DFT results

monoclinic CuTa2Se4 (space group #6) was studied in GGA-PBE, where its volume per atom equals 21.1 Å³ per atom.
Within r2SCAN+rVV10, monoclinic BiSbO2I2 (space group #8) is found to have a volume per atom of 24.6 Å³ per atom.
Within PET-OMAD-S (machine-learned potential), hexagonal WMoN2 (space group #187) is found to have a volume per atom of 9.9 Å³ per atom.
TaVAl6 (space group Cmmm) was studied in r²SCAN, where its volume per atom equals 15.1 Å³ per atom.
orthorhombic RbYBeS3 (space group #63) was studied in r2SCAN+rVV10, where its volume per atom equals 24.2 Å³ per atom.
Ba2BiSbO6 (space group Fm-3m) was studied in r²SCAN, where its volume per atom equals 15.8 Å³ per atom. As measured, it has a volume of 15.79 Å³/atom (diffraction).
Within PET-OMAD-S (machine-learned potential), ScY2AlN4 (space group Cmmm) is found to have a volume per atom of 12.4 Å³ per atom.
AlB2-type TiB2 (at a pressure of 5 GPa) was studied in GGA-PBE, where its volume per atom equals 8.4 Å³ per atom. When TiB2 (P6/mmm) at ambient pressure is measured, the volume is 8.55 Å³/atom (diffraction).